DFT results

r²SCAN gives PbBaNa₂O₄ [I4̄2m, tetragonal] (remark: signs depend on the cell's orientation) a piezoelectric stress coefficient e14 of -0.60 C/m2 and a piezoelectric stress coefficient e36 of -2.03 C/m2.
r²SCAN gives the (110) surface of chalcopyrite MgSiAs2 [I-42d] (ending in As over MgSi) a bulk CBM minus lowest unoccupied surface-state energy of 0.43 eV and an isotropic surface stress f (tensile positive) of 0.8 N/m.
r2SCAN+rVV10 gives La₃PbI₃ [I4₁32, cubic] a bulk modulus of 31 GPa.
r²SCAN predicts that Tb₅O₁₀Se₂Cl₃ [C2/m, monoclinic] has a centre of the most intense infrared absorption band of 345 cm^-1, an intensity of the strongest IR band of 2125 km/mol, a total infrared intensity of 12281 km/mol and a highest LO frequency of the IR-active modes of 946 cm^-1.
r2SCAN+rVV10 predicts that Zn2BeS3 [Cc] has a calculated energy band gap of 3.50 eV.
r2SCAN+U+rVV10 and HSE06 gives CuMn5O12 [C2/m] (remark: has imaginary modes) an optical dielectric constant of 8.11, an optical refractive index of 2.85, a birefringence of 1.446, a sub-bandgap reflectance of 0.231, an αe of 31.4 Å³ per formula unit and a highest LO frequency of the IR-active modes of 692 cm^-1.
a Pourbaix diagram (r2SCAN+rVV10, with tabulated energies of ions and oxides) predicts that In₈Sc₇CaTe₁₆ [C2/m, monoclinic] (pH: 7) has a Pourbaix decomposition energy at pH 7 and 0 V of 0.67 eV per atom, a fraction of non-O, non-H atoms dissolved or released as gas at pH 7 and 0 V of 3 % and a V(O-containing solid products)/V(parent) at pH 7, E = 0 V of 0.2.
r2SCAN+rVV10 shifted to the HSE06 gap gives C6H13CdNO9 [P21] a long-wavelength index of refraction of 1.60, an optical dielectric constant of 2.55, a RI at 589 nm of 1.61, an optical birefringence (λ → ∞) of 0.037, a birefringence at 589 nm of 0.039 and a V-number of 61.